DFT results

Crystal & Symmetry & Theory & Result & experiment \\
\hline
In$_2$CeNaI$_6$ & R3 & HSE06 & theoretical minimum direct band gap 3.35 eV & - \\
WBeO$_4$N$_2$ & P6$_3$mc & HSE06 & theoretical minimum direct band gap 6.36 eV; theoretical band gap with SOC 6.30 eV & - \\
Ag2ZrTeO6 & R-3 & HSE06 & theoretical minimum direct band gap 3.55 eV; theoretical band gap with SOC 3.41 eV & - \\
chalcopyrite lithium gallium ditelluride & I-42d & HSE06+D3 & theoretical minimum direct band gap 2.83 eV; theoretical density 4.94 g/cm^3; signed distance to the hull of all other phases (positive above) -11 meV atom⁻¹ & band gap = 2.41 eV \\
CuP$_2$Se & Pbca & HSE06 & theoretical minimum direct band gap 1.54 eV; theoretical band gap with SOC 1.46 eV & - \\
ScAsTe$_3$ & C2/m & HSE06 & theoretical minimum direct band gap 0.64 eV & - \\
KSbS$_3$ & P2$_1$ & HSE06 & theoretical minimum direct band gap 2.47 eV; theoretical band gap with SOC 2.40 eV; theoretical min. direct gap (incl. SOC) 2.43 eV & - \\
SnIn$_2$ZnO$_6$ & R3 & HSE06 & theoretical minimum direct band gap 3.05 eV; theoretical band gap with SOC 3.02 eV & - \\
MnCr2Se4 & C2/m & HSE06 & theoretical minimum direct band gap 1.30 eV & - \\
PdKFr$_2$F$_6$ & I4/mmm & r2SCAN & theoretical minimum direct band gap 1.16 eV; theoretical band gap with SOC 1.14 eV & - \\
Ga$_4$SrO$_7$ & C2/c & HSE06 & theoretical minimum direct band gap 4.35 eV; theoretical density 4.63 g/cm^3; signed distance to the hull of all other phases (positive above) -17 meV atom⁻¹ & - \\
TiCuLa$_2$O$_6$ & P2$_1$/c & HSE06 & theoretical minimum direct band gap 3.34 eV & - \\